DFT results

* RbK2Tl2Cl5 in Immm: r²SCAN+rVV10 magnitude of the K quadrupole coupling constant 0.605 MHz, highest ν_NQR(K) 0.327 MHz, Tl-site Vzz -1.33 ×10²¹ V/m², (Vxx − Vyy)/Vzz at the Tl site 0.74
* CaNbO₄ in P1̄, (110)-oriented surface: band alignment in G0W0 (on r²SCAN's bands) surface G₀W₀ ionization energy (IE) of the lowest-energy facet 7.68 eV, G0W0 electron affinity of the most stable surface 2.36 eV
* ordered Hf₀.₅Zr₀.₅O₂ in Pc, Va_Hf-Va_O associate, ordered alloy structure: PBE0 (remark: v_Hf–v_O(-4) may not be converged) (3−/4−) thermodynamic transition level above the valence band edge 5.71 eV
* Y₄ScAg in P4/mmm: r2SCAN meta-GGA Sc-site Vzz 0.56 ×10²¹ V/m², (Vxx − Vyy)/Vzz at the Sc site 0.00, magnitude of the Sc quadrupole coupling constant 3.00 MHz, highest ν_NQR(Sc) 0.642 MHz, Ag-site Vzz -4.07 ×10²¹ V/m², (Vxx − Vyy)/Vzz at the Ag site 0.00
* CsGaSe3 in P21/c: r²SCAN+rVV10 formation energy per atom -0.94 eV per atom
* Zr₃Ni₈Pt in R3m: r2SCAN meta-GGA PDOS(EF) of zirconium 4d orbitals per eV per atom of Zr 0.54, PDOS(EF) of nickel 3d orbitals per eV per atom of Ni 0.64, PDOS(EF) of platinum 5d orbitals per eV per atom of Pt 0.17
* BaB₂S₄ in Cc: r²SCAN+rVV10 average volume per atom 21.0 A^3/atom [observed: volume = 20.99 Å³/atom (diffraction)]
* ordered Ba₀.₅Sr₁.₅H₃Br in Cm: DFT (PBEsol) average volume per atom 18.2 A^3/atom
* Ba₃AgSbO₆ in R3̄c: r2SCAN meta-GGA mean vibrational wavenumber of the Ag sublattice 81 cm^-1, mean vibrational wavenumber of the Ba sublattice 106 cm^-1, mean vibrational wavenumber of the Sb sublattice 229 cm^-1, mean vibrational wavenumber of the O sublattice 357 cm^-1
* AlRuF6 in R-3: r2SCAN meta-GGA Ru local moment 0.65 μ_B
* yttrium heptatantalate in P6̄c2: r2SCAN meta-GGA E_hull 0.0 meV/atom, atomisation energy per atom 7.41 eV per atom, crystal density 8.29 g/cm^3, DFT+SOC formation energy -3.196 eV per atom
* YNiSn2 in Cmcm: r2SCAN meta-GGA Im ε_inter at ħω = 0.5 eV 33, Im ε_inter at ħω = 0.75 eV 23, Im ε_inter at ħω = 1 eV 18, Im ε_inter at ħω = 1.25 eV 22, Im ε_inter at ħω = 1.5 eV 21, Im ε_inter at ħω = 2 eV 20
* SrAu₂O₄ in I4₁/a: r2SCAN meta-GGA Sr-site Vzz 1.82 ×10²¹ V/m², (Vxx − Vyy)/Vzz at the Sr site 0.00, magnitude of the Sr quadrupole coupling constant 13.5 MHz, highest ν_NQR(Sr) 2.24 MHz, O-site Vzz -14.5 ×10²¹ V/m², (Vxx − Vyy)/Vzz at the O site 0.69
* MgAu (110) on a SmSF (001) substrate: r²SCAN+rVV10 minimum distance across the interface d_min 2.51 Å, interfacial dipole shift -0.690 eV
* YFe6Sn6 in P6/mmm: r2SCAN meta-GGA Y-site Vzz -0.47 ×10²¹ V/m², (Vxx − Vyy)/Vzz at the Y site 0.00, Fe-site Vzz 3.22 ×10²¹ V/m², (Vxx − Vyy)/Vzz at the Fe site 0.68
* Ti8VSn2 in Immm: r2SCAN meta-GGA mean Bader atomic volume of titanium 14.6 Å^3, mean Bader atomic volume of vanadium 20.0 Å^3, mean Bader atomic volume of tin 29.7 Å^3